Calculated properties

Task: estimate the DFT-HSE06 result for chalcopyrite CdSnAs2 in #122.
Answer: average volume per atom 28.4 Å3/atom

Q: What does DFT-r2SCAN give for Ti3IrC in #74?
A: The DOS at E_F with SOC is 0.64 per eV per atom and the atomization energy per atom with SOC is 6.43 eV/atom.

Q: What does DFT-r2SCAN give for La3Ni2Cu2Si4 in #71?
A: The intraband plasma frequency is 3.20 eV, the Fermi-surface rms average of v_F is 3.36 ×10⁵ m/s, the ρ_0λ product is 17.4 ×10⁻¹⁶ Ω m², the ħω_p,min is 2.56 eV, the maximum Drude plasma frequency is 3.69 eV and the ρ × λ (best axis) is 13.5 ×10⁻¹⁶ Ω m².

Q: What does DFT-HSE06 give for a (10-10)-oriented slab of MgScCu2 (about 11 Å thick (on the ordered crystal's own axes), with Au for the outermost Cu)?
A: The calculated energy band gap is 0.00 eV.

Task: estimate the DFT-r2SCAN result for Ni2Si in #59.
Answer: V_zz(Si) 4.69 ×10²¹ V/m² and electric field gradient asymmetry η at the silicon nucleus 0.29

Task: estimate the DFT-r2SCAN result for MgHfCu2 in #225.
Answer: real permittivity ε′ at 633 nm -3.4 and ε_2 at 633 nm 7.8

Task: estimate the DFT-HSE06 result for ScHfSnN in #164.
Answer: wavenumber of the lowest-lying optical phonon at the Brillouin zone centre (negative if imaginary) 64.78 1/cm

Q: What does DFT-HSE06 give for CuIn11W12O48 in #1?
A: The average volume per atom is 11.9 Å3/atom.

Task: estimate the r2SCAN+rVV10 result for Y6P2Te3Se in C2/m.
Answer: reflectance at 450 nm 23 %, reflectance at 550 nm 25 %, reflectance at 633 nm 22 % and reflectance at 650 nm 24 %

Q: What does r2SCAN+rVV10 give for Fm-3m HfO2(110) deposited on F-43m GaSb(110)?
A: The W_sep is 0.97 J/m2, the minimum interfacial distance is 1.83 Å and the interfacial dipole shift is -1.58 eV.

Q: What does DFT-r2SCAN give for F_i-C_i in 4H-SiC (remark: the host may rearrange around C_i–F_i(+1); the host may rearrange around C_i–F_i(0))?
A: The transition level ε(0/+) measured from the VBM is 1.34 eV.

Q: What does DFT-r2SCAN give for ErOsB4 in Pbam?
A: The reflectance at 450 nm is 41 %, the reflectance at 550 nm is 39 %, the reflectance at 633 nm is 38 % and the reflectance at 650 nm is 38 %.

Task: estimate the DFT-r2SCAN result for KMnTc2O8 in #164.
Answer: intraband plasma frequency 0.99 eV, Fermi-surface rms average of v_F 1.24 ×10⁵ m/s, ρ_0λ product 67.7 ×10⁻¹⁶ Ω m², ħω_p,min 0.39 eV, maximum Drude plasma frequency 1.18 eV and ρ × λ (best axis) 48.6 ×10⁻¹⁶ Ω m²

Task: estimate the DFT-r2SCAN result for ordered Ba0.2Sr0.8In in #123.
Answer: bulk elastic modulus 26 GPa

Task: estimate the DFT-r2SCAN result for CsPt(SO4)2 in #2 (at 300 K).
Answer: lattice thermal conductivity 1.3 W/m·K, phonon thermal conductivity of the isotopically pure crystal 1.3 W/m·K, lattice thermal conductivity including grain-boundary scattering (100 nm grains) 1.2 W/m·K, lattice component of thermal diffusivity 0.75 mm²/s and heat capacity at constant volume (C_v) 1.75 MJ/(m³ K)

Task: estimate the r2SCAN+D3(BJ) result for a neutral Si-on-C antisite (next to 3 Si and 1 Ti) in TiSi4C5 in I-4 (40-atom cell, from the pure elements).
Answer: defect formation energy 3.57 eV

Q: What does r2SCAN+rVV10 give for HgZn2Be2S5 in #36?
A: The average volume per atom is 18.1 Å3/atom.

Q: What does DFT-r2SCAN give for GdCoIn5 in P4/mmm?
A: The Gd 5d contribution to N(E_F) in states per eV per Gd atom is 0.36, the Gd 4f contribution to N(E_F) in states per eV per Gd atom is 0.074, the Co 3d contribution to N(E_F) in states per eV per Co atom is 0.68, the In 5s contribution to N(E_F) in states per eV per In atom is 0.043 and the In 5p contribution to N(E_F) in states per eV per In atom is 0.18.

Task: estimate the HISS result for ordered Ga0.8Al0.2P in #82.
Answer: wavenumber of the lowest-lying optical phonon at the Brillouin zone centre (negative if imaginary) 127.5 1/cm

Task: estimate the r2SCAN+U+rVV10 result for CrF5 in #19.
Answer: average volume per atom 13.5 Å3/atom

Q: What does r2SCAN+rVV10 give for WIr3 in #221?
A: The average volume per atom is 14.4 Å3/atom.
In the lab, WIr3 (P63/mmc) shows a volume of 14.35 Å³/atom (diffraction).

Task: estimate the DFT-HSE06 result for electrons trapped by the film itself in glassy Al42.86O42.86N14.29 (mean over sites) (remark: this method failed its lab check in oxides; a learned potential made the glass; often metastable).
Answer: transition level ε(−/0) measured from the VBM 4.85 eV, transition level ε(−/0) measured down from the CBM -0.28 eV, transition level ε(2−/0) measured from the VBM 4.51 eV and transition level ε(2−/0) measured down from the CBM 0.06 eV

Q: What does DFT-r2SCAN give for Nb12PdIn3 in #47?
A: The Nb 4d contribution to N(E_F) in states per eV per Nb atom is 1.42, the Pd 4d contribution to N(E_F) in states per eV per Pd atom is 0.57, the In 5s contribution to N(E_F) in states per eV per In atom is 0.035 and the In 5p contribution to N(E_F) in states per eV per In atom is 0.32.

Q: What does DFT-r2SCAN give for YAl3 in #194?
A: The L* is 82, the color coordinate a* is 0.00, the CIE 1976 b* coordinate is -1 and the C* (CIELAB color) is 1.